DFT results

Task: estimate the r2SCAN result for tetragonal CsSn2Br5 [No. 140] (+3% uniaxial strain along [110]).
Answer: volume 36.5 Å³/atom
Experimentally, unstrained CsSn2Br5 (I4/mcm) has a volume of 34.36 Å³/atom (diffraction).

Task: estimate the r2SCAN result for monoclinic gadolinium hafnate (Gd2Hf2O7) [No. 12] (at 600 K).
Answer: lattice thermal conductivity 2.9 W/(m K), isotopically pure lattice thermal conductivity 2.9 W/(m K), lattice thermal conductivity in 100 nm grains 2.3 W/(m K), lattice thermal diffusivity 1.2 mm²/s, isochoric heat capacity 2.33 MJ/(m³ K) and heat capacity weighted anharmonic linewidth percent of frequency 5.5

Q: What does r2SCAN+U give for trigonal LaFeTeO6 [No. 163]?
A: The Neel temperature is 2.4 K, the mean field temperature is 5.9 K and the Curie Weiss temperature is -14 K.

Task: estimate the r2SCAN+rVV10 result for GeSb2Te4(0001) (R-3m) with a FeNi3(111) (Pm-3m) overlayer.
Answer: shortest distance across 2.57 Å

Task: estimate the HSE06 with spin–orbit coupling result for Al0.9375Ga0.0625As/In0.5Al0.5P on Al0.875Ga0.125As(001).
Answer: hole barrier from the first layer into the second 0.255 eV, calculated first layer's gap 1.989 eV and calculated second layer's gap 2.195 eV

Q: What does r2SCAN give for amorphous Hf58Si42 oxide (remark: a learned potential made the glass)?
A: The static dielectric constant is 10.871.

Q: What does r2SCAN+D3(BJ) give for C16H10HgN4O2 [P-1] (at 4.5 GPa)?
A: The longest distance from C to its first shell of neighbours is 1.446 Å and the change in volume is -15.11 %.

Q: What does r2SCAN+rVV10 give for chalcopyrite CuGaS2 [I-42d]?
A: The formation energy is -0.71 eV/atom.

Task: estimate the PBEsol result for the (001) tetragonal LaGa5Pb surface [No. 129].
Answer: work function 3.73 eV

Task: estimate the r2SCAN+rVV10 result for a-As22Sb21Ge20Te37 (remark: a learned potential made the glass).
Answer: density 5.518 g/cm³, Young's modulus 26.029 GPa, mean coordination 2.907, mean bond length 2.681 Å and formation energy 0.064 eV/atom

Task: estimate the r2SCAN result for hexagonal Sm2Mn12P7 [No. 174] (remark: 4f moments left out).
Answer: magnetic moment 0.00 μB/atom

Task: estimate the r2SCAN+rVV10 with HSE06 band edges result for TaRu(110) (P4/mmm) deposited on AlGa3N4(010) (Cm) [wurtzite (11-20)] (remark: this method failed a lab check: a barrier's change between two metals on one substrate).
Answer: electron barrier 1.34 eV and hole barrier 2.39 eV

Task: estimate the r2SCAN result for cubic ZnTa2N4 [No. 227].
Answer: calculated smallest direct gap 0.563 eV

Task: estimate the r2SCAN+U+rVV10 result for tetragonal NaLiCoBr4 [No. 82].
Answer: electron density of states mass 15 m_e, effective density of conduction states at 300 K 1.4e+21 per cm³, distance to the next conduction band of its spin 0.00 eV, distance to the conduction bottom of the other spin 1.31 eV, hole mass 2.1 m_e and hole density of states mass 1.3 m_e

Task: estimate the r2SCAN+U+rVV10 result for trigonal NiNpCl6 [No. 162].
Answer: volume 26.7 Å³/atom

Task: estimate the r2SCAN result for trigonal Ba3MgRe2O9 [No. 164].
Answer: electron effective mass 1.40 m_e

Q: What does PBEsol give for rhombohedral TlSrSCl [No. 160] (remark: without LO-TO splitting)?
A: The highest zone-center phonon is 223 cm-1.

Q: What does HSE06 give for monoclinic calcium selenite (CaSeO3) [No. 14] (-1.5% biaxial strain in the (010) plane)?
A: The calculated smallest direct gap is 6.100 eV.

Q: What does r2SCAN+D3(BJ) give for Al4PAs3 [Pmm2]?
A: The volume is 21.9 Å³/atom.

Q: What does r2SCAN+rVV10 give for monoclinic As2TeSe2 [No. 12]?
A: The elastic constant (C44) is 29.3 GPa, the elastic constant (C55) is 19.5 GPa, the elastic constant (C66) is 13.1 GPa, the elastic constant (C15) is -2.8 GPa, the elastic constant (C25) is 7.8 GPa and the elastic constant (C35) is -6.6 GPa.

Q: What does r2SCAN give for orthorhombic dineodymium trisulfide (at 600 K)?
A: The lattice thermal conductivity (a) is 1.3 W/(m K), the lattice thermal conductivity (b) is 1.9 W/(m K) and the lattice thermal conductivity (c) is 1.1 W/(m K).

Task: estimate the r2SCAN result for LiPuO4 [P21/c].
Answer: sizes of spin moments (with spin-orbit coupling, Pu) 0.89 μB

Q: What does r2SCAN give for orthorhombic Gd3ScO6 [No. 36]?
A: The distance to the next valence band of its spin is 0.00 eV.

Task: estimate the HSE06 with spin–orbit coupling result for electrons in LiCaMgSiN3 [C2/m].
Answer: Seebeck coefficient at 600 K (doping 1e+18 per cm³) -602 μV/K, Seebeck coefficient at 600 K (doping 1e+19 per cm³) -407 μV/K, Seebeck coefficient at 600 K (doping 1e+20 per cm³) -227 μV/K and Seebeck coefficient at 600 K (doping 1e+21 per cm³) -88 μV/K

Q: What does r2SCAN give for the (001) antipolar orthorhombic zirconium(IV) oxide surface (O-terminated, with O and Zr beneath)?
A: The surface energy is 1.77 J/m2.
Experiment gives ZrO2 (monoclinic, P21/c) a mean surface energy of 3.4 J/m² (surface enthalpy, anhydrous surface, averaged over facets, calorimetry on nanoparticles).

Q: What does r2SCAN give for tetragonal CuAlGeS4 [No. 82] (at 300 K)?
A: The lattice thermal conductivity within one 100 nm grain (a) is 3.2 W/(m K), the lattice thermal conductivity within one 100 nm grain (b) is 3.2 W/(m K) and the lattice thermal conductivity within one 100 nm grain (c) is 4.5 W/(m K).

Q: What does r2SCAN give for monoclinic K3Tm(PO4)2 [No. 11]?
A: The rms displacement at 298 K (P, a) is 0.077 Å, the rms displacement at 298 K (P, b) is 0.071 Å, the rms displacement at 298 K (P, c) is 0.069 Å, the rms displacement at 298 K (O, a) is 0.107 Å, the rms displacement at 298 K (O, b) is 0.103 Å and the rms displacement at 298 K (O, c) is 0.095 Å.

Q: What does LDA give for MgB [R-3m]?
A: The volume is 12.1 Å³/atom.

Task: estimate the r2SCAN disordered spins result for cubic TiMn [No. 221] (transition: Curie).
Answer: mean-field Curie temperature from disordered spins 821 K

Task: estimate the r2SCAN result for orthorhombic Cs4Hg2PbSn [No. 38].
Answer: distance to the next valence band 0.54 eV

Task: estimate the r2SCAN result for monoclinic CrOSe [No. 12].
Answer: energy above hull 190 meV/atom, cohesive energy 4.35 eV/atom and density 5.23 g/cm³

Q: What does HSE06 give for trigonal Bi2Sn2S5 [No. 164]?
A: The calculated band gap is 0.73 eV.